V2Ru3Ge2 in R3m was studied in HSE, where its electronic permittivity equals 27.7, its refractive index equals 5.27, its birefringence equals 0.109, its reflectance below the gap equals 0.463 and its electronic polarisability equals 21.7 Å³ per formula unit.
HoNiSb in F-43m was studied in HSE, where its electronic permittivity equals 15.1, its refractive index equals 3.89, its birefringence equals 0.000, its reflectance below the gap equals 0.349 and its electronic polarisability equals 12.2 Å³ per formula unit.
Within HSE, NaScSi2O6 in C2/c is found to have an electronic permittivity of 2.84, a refractive index of 1.69, a birefringence of 0.023, a reflectance below the gap of 0.065 and an electronic polarisability of 10.3 Å³ per formula unit. Experimentally, NaScSi2O6 (C2/c) has a refractive index of 1.715 (at 589 nm, middle principal value, optical measurement).
Within r2SCAN+U, Mg6NiO8 in Fm-3m is found to have an electronic permittivity of 3.66, an ionic permittivity of 4.77, a refractive index of 1.91, a birefringence of 0.000, a reflectance below the gap of 0.098 and an electronic polarisability of 16.2 Å³ per formula unit.
Within HSE, cubic La2O3 in Ia-3 is found to have an electronic permittivity of 3.72, a refractive index of 1.93, a birefringence of 0.000, a reflectance below the gap of 0.100 and an electronic polarisability of 10.5 Å³ per formula unit. Experiment gives La2O3 (P-3m1) an electronic permittivity of 4 (refractive index squared) and a refractive index of 1.89 (at 2000 nm).
La3BO3N2 in Pnma was studied in HSE, where its electronic permittivity equals 4.87, its refractive index equals 2.21, its birefringence equals 0.078, its reflectance below the gap equals 0.142 and its electronic polarisability equals 17.5 Å³ per formula unit.
Within HSE, ZrTeSe4 in P2/m is found to have an electronic permittivity of 13.8, a refractive index of 3.72, a birefringence of 1.716, a reflectance below the gap of 0.332 and an electronic polarisability of 31.3 Å³ per formula unit.
Within PBE+D3, monazite LaPO4 is found to have an electronic permittivity of 3.57.
Within r2SCAN and r2SCAN+rVV10, In2TeS4 in I4/m is found to have an electronic permittivity of 7.31, an ionic permittivity of 9.77, a refractive index of 2.70, a birefringence of 0.376, a reflectance below the gap of 0.212 and an electronic polarisability of 28.9 Å³ per formula unit.
K2TiSi3O9 in P6_3/m was studied in r²SCAN, where its electronic permittivity equals 2.99, its ionic permittivity equals 7.29, its refractive index equals 1.73, its birefringence equals 0.086, its reflectance below the gap equals 0.071 and its electronic polarisability equals 18.8 Å³ per formula unit.
Within HSE, Ni5O8 in C2/m is found to have an electronic permittivity of 8.49, a refractive index of 2.91, a birefringence of 0.569, a reflectance below the gap of 0.239 and an electronic polarisability of 21.0 Å³ per formula unit.
TmCrTeO6 in P-31c was studied in HSE, where its electronic permittivity equals 3.82, its refractive index equals 1.95, its birefringence equals 0.161, its reflectance below the gap equals 0.104 and its electronic polarisability equals 12.4 Å³ per formula unit.
K4W2OCl10 in I4/mmm was studied in HSE, where its electronic permittivity equals 3.46, its refractive index equals 1.86, its birefringence equals 0.451, its reflectance below the gap equals 0.091 and its electronic polarisability equals 47.0 Å³ per formula unit.
Within r²SCAN, La2TeO6 in P2_12_12_1 is found to have an electronic permittivity of 3.85, an ionic permittivity of 10.5, a refractive index of 1.96, a birefringence of 0.020, a reflectance below the gap of 0.105 and an electronic polarisability of 15.8 Å³ per formula unit.
Within HSE, MgAuF5 in P-1 is found to have an electronic permittivity of 2.34, a refractive index of 1.53, a birefringence of 0.192, a reflectance below the gap of 0.044 and an electronic polarisability of 7.03 Å³ per formula unit.
Within HSE, Dy2O2(SO4) in C2/c is found to have an electronic permittivity of 3.39, a refractive index of 1.84, a birefringence of 0.074, a reflectance below the gap of 0.088 and an electronic polarisability of 11.1 Å³ per formula unit.
Mg2VN3 in C2/c was studied in HSE, where its electronic permittivity equals 6.78, its refractive index equals 2.60, its birefringence equals 0.617, its reflectance below the gap equals 0.198 and its electronic polarisability equals 10.5 Å³ per formula unit.
NaSmTiO4 in P4/nmm was studied in HSE, where its electronic permittivity equals 3.89, its refractive index equals 1.97, its birefringence equals 0.062, its reflectance below the gap equals 0.107 and its electronic polarisability equals 10.4 Å³ per formula unit.
Within HSE, MgAl2Te2Se2 in P1 is found to have an electronic permittivity of 5.67, a refractive index of 2.38, a birefringence of 0.065, a reflectance below the gap of 0.167 and an electronic polarisability of 29.2 Å³ per formula unit.
ZnMnF4 in P2_1/c was studied in r2SCAN+U and HSE06, where its electronic permittivity equals 2.29, its ionic permittivity equals 5.30, its refractive index equals 1.51, its birefringence equals 0.031, its reflectance below the gap equals 0.042 and its electronic polarisability equals 5.32 Å³ per formula unit.
CaZr4O9 in C2/m was studied in r²SCAN (remark: has imaginary modes), where its electronic permittivity equals 4.52, its refractive index equals 2.13, its birefringence equals 0.114, its reflectance below the gap equals 0.130, its electronic polarisability equals 22.4 Å³ per formula unit and its highest polar longitudinal frequency equals 739 cm-1.
Ba2P7Br in P2_1/m was studied in r2SCAN and r2SCAN+rVV10, where its electronic permittivity equals 6.23, its ionic permittivity equals 4.92, its refractive index equals 2.50, its birefringence equals 0.070, its reflectance below the gap equals 0.183 and its electronic polarisability equals 38.9 Å³ per formula unit.
ZnBeTe2 in P-4m2 was studied in r2SCAN and r2SCAN+rVV10, where its electronic permittivity equals 7.36, its ionic permittivity equals 1.98, its refractive index equals 2.71, its birefringence equals 0.016, its reflectance below the gap equals 0.213 and its electronic polarisability equals 16.3 Å³ per formula unit.
CuGaOS in P2_1/c was studied in HSE, where its electronic permittivity equals 4.90, its refractive index equals 2.21, its birefringence equals 0.164, its reflectance below the gap equals 0.143 and its electronic polarisability equals 9.04 Å³ per formula unit.